Simulation summary

r2SCAN+rVV10 gives TaBa4As4 (P4_2/nmc) an energy above hull of 56 meV/atom, a cohesive energy of 4.44 eV/atom, a states at Fermi level of 0.26 per eV per atom, an unenhanced Sommerfeld coefficient of 5.49 mJ/(mol K²), a density of 5.56 g/cm³ and a formation energy with spin-orbit coupling of -1.167 eV/atom. r2SCAN+rVV10 gives BaMo6Te8 (R-3) an energy above hull of 31 meV/atom, a cohesive energy of 4.39 eV/atom, a states at Fermi level of 0.42 per eV per atom, an unenhanced Sommerfeld coefficient of 14.7 mJ/(mol K²), a density of 7.31 g/cm³ and a formation energy with spin-orbit coupling of -0.502 eV/atom. r2SCAN+U predicts that LaNiO3 (P4/mbm) has an energy above hull of 15 meV/atom, a states at Fermi level of 0.12 per eV per atom, an unenhanced Sommerfeld coefficient of 1.40 mJ/(mol K²) and a density of 7.20 g/cm³. Measurements on LaNiO3 (R-3c) find a Sommerfeld coefficient of 11.7 mJ/(mol K²) (on a single crystal). Measurements on LaNiO3 (rhombohedral, R-3c) find a density of 7.219 g/cm³. DFT-r2SCAN predicts that Zn7Ag2Y3 (R-3m) has an energy above hull of 49 meV/atom, a cohesive energy of 2.70 eV/atom, a states at Fermi level of 0.53 per eV per atom, an unenhanced Sommerfeld coefficient of 15.1 mJ/(mol K²) and a density of 7.07 g/cm³. DFT-r2SCAN predicts that LaZnSn (P63/mmc) has an energy above hull of 45 meV/atom, a cohesive energy of 3.61 eV/atom, a states at Fermi level of 0.65 per eV per atom, an unenhanced Sommerfeld coefficient of 4.62 mJ/(mol K²), a density of 6.77 g/cm³ and a formation energy with spin-orbit coupling of -0.727 eV/atom. DFT-r2SCAN gives LaCu4Zn8 (I4/mmm) an energy above hull of 47 meV/atom, a cohesive energy of 2.61 eV/atom, a states at Fermi level of 0.43 per eV per atom, an unenhanced Sommerfeld coefficient of 13.3 mJ/(mol K²) and a density of 7.90 g/cm³. DFT-r2SCAN predicts that Ga2Y3Ge2 (C2/m) has an energy above hull of 51 meV/atom, a cohesive energy of 4.52 eV/atom, a states at Fermi level of 0.50 per eV per atom, an unenhanced Sommerfeld coefficient of 8.19 mJ/(mol K²) and a density of 5.91 g/cm³. DFT-r2SCAN predicts that Sn3PdRu2Sc3 (P-62m) has an energy above hull of 75 meV/atom, a cohesive energy of 4.94 eV/atom, a states at Fermi level of 0.73 per eV per atom, an unenhanced Sommerfeld coefficient of 15.48 mJ/(mol K²), a density of 7.84 g/cm³ and a formation energy with spin-orbit coupling of -0.655 eV/atom. DFT-r2SCAN gives Zr2NpNa3S6 (C2/m) an energy above hull of 32 meV/atom, a cohesive energy of 4.84 eV/atom, a states at Fermi level of 0.35 per eV per atom, an unenhanced Sommerfeld coefficient of 9.8 mJ/(mol K²), a density of 4.47 g/cm³ and a formation energy with spin-orbit coupling of -1.766 eV/atom. DFT-r2SCAN predicts that Al4Ga3Zn4 (Amm2) has an energy above hull of 100 meV/atom, a cohesive energy of 2.52 eV/atom, a states at Fermi level of 0.32 per eV per atom, an unenhanced Sommerfeld coefficient of 8.2 mJ/(mol K²) and a density of 5.29 g/cm³. DFT-r2SCAN predicts that Au6InO8Cl (Fm-3m) has an energy above hull of 91 meV/atom, a cohesive energy of 3.29 eV/atom, a states at Fermi level of 0.43 per eV per atom, an unenhanced Sommerfeld coefficient of 16.3 mJ/(mol K²), a density of 10 g/cm³ and a formation energy with spin-orbit coupling of -0.373 eV/atom. DFT-r2SCAN gives PuThH5 (P4/mmm) an energy above hull of 16 meV/atom, a cohesive energy of 3.56 eV/atom, a states at Fermi level of 0.38 per eV per atom, an unenhanced Sommerfeld coefficient of 6.37 mJ/(mol K²), a density of 10.02 g/cm³ and a formation energy with spin-orbit coupling of -0.562 eV/atom. DFT-r2SCAN gives AlPtTi2 (P4/mmm) an energy above hull of 10 meV/atom, a cohesive energy of 5.45 eV/atom, a states at Fermi level of 0.55 per eV per atom, an unenhanced Sommerfeld coefficient of 5.20 mJ/(mol K²), a density of 8.46 g/cm³ and a formation energy with spin-orbit coupling of -0.796 eV/atom. DFT-r2SCAN predicts that TiNbSnB (P-6m2) has an energy above hull of 72 meV/atom, a cohesive energy of 5.68 eV/atom, a states at Fermi level of 0.35 per eV per atom, an unenhanced Sommerfeld coefficient of 3.28 mJ/(mol K²), a density of 6.96 g/cm³ and a formation energy with spin-orbit coupling of -0.537 eV/atom. DFT-r2SCAN gives ScAgAu2Ga2 (P-3m1) an energy above hull of 31 meV/atom, a cohesive energy of 3.70 eV/atom, a states at Fermi level of 0.49 per eV per atom, an unenhanced Sommerfeld coefficient of 6.96 mJ/(mol K²), a density of 10.74 g/cm³ and a formation energy with spin-orbit coupling of -0.476 eV/atom. DFT-r2SCAN gives Nb3Mo (Fm-3m) an energy above hull of 21 meV/atom, a cohesive energy of 6.29 eV/atom, a states at Fermi level of 1.08 per eV per atom, an unenhanced Sommerfeld coefficient of 10.16 mJ/(mol K²) and a density of 9.00 g/cm³. In experiments on Nb0.75Mo0.25 (alloy, bcc, Im-3m), the Sommerfeld coefficient is 4.52 mJ/(mol K²).